Computed values

crystal & space group & system & method & remark & result & lab value \\
\hline
La2Au3As3 & P63/mcm & - & r2SCAN+rVV10 & - & interband part of Im ε(ω) at a photon energy of 3 eV 11; interband part of Im ε(ω) at a photon energy of 5 eV 7.1 & - \\
AgGaTe2 & I-42d & - & DFT-r2SCAN & - & mean atomic volume 30.7 A^3/atom & volume 29.51 Å³/atom (diffraction) \\
tetragonal Na2HgO2(001)/tetragonal Ba3SiO5(001) interface & - & - & r2SCAN+rVV10 & - & ideal work of separation (W_sep) 0.45 J/m²; d_min (film–substrate) 2.27 Å; interfacial dipole energy -0.23 eV & - \\
m-HfO2 & - & defect pair of a substitutional C impurity at the O site and a substitutional Sr impurity at the Hf site (CO–SrHf) & DFT-HSE06 & C_O–Sr_Hf(+4) may not be converged; the host may rearrange around C_O(+6); C_O(+6) may not be converged & binding energy of the complex (positive = bound) for C(O)^6+ + Sr(Hf)^2- ⇌ (C(O)-Sr(Hf))^4+ 3.37 eV & - \\
Pd6ZrY & #123 & - & DFT-r2SCAN & - & maximum ρλ over the transport axes 25.0 ×10⁻¹⁶ Ω m² & - \\
ordered Ge0.75Si0.25O2 & #154 & substitutional Al impurity at the Si site (AlSi) & r2SCAN with HSE06 band edges & further charges may be stable & number of unpaired electrons per defect of charge 0 1; number of unpaired electrons per defect of charge -1 0.00 & - \\
TaScO4 & #30 & substitutional Zr impurity at the Sc site (ZrSc) & r2SCAN with HSE06 band edges & further charges may be stable & zero-phonon line energy E_ZPL for capture of a hole by the defect with charge 0 4.72 eV; relaxation energy for hole capture in charge state 0 0.77 eV; mean energy of the phonons coupled to hole capture by a centre of charge 0 83 meV; lower limit on the Huang–Rhys factor for hole capture by a center of charge 0 9.3; classical hole capture barrier (q = 0) 5.10 eV; luminescence peak if a centre of charge 0 captures a hole radiatively 3.96 eV & - \\
R-3m Sr3P2O8(0001) on P63mc BeO(0001)A & - & - & r2SCAN+rVV10 & - & ideal work of separation (W_sep) 2.37 J/m²; d_min (film–substrate) 1.87 Å; interfacial dipole energy -3.18 eV & - \\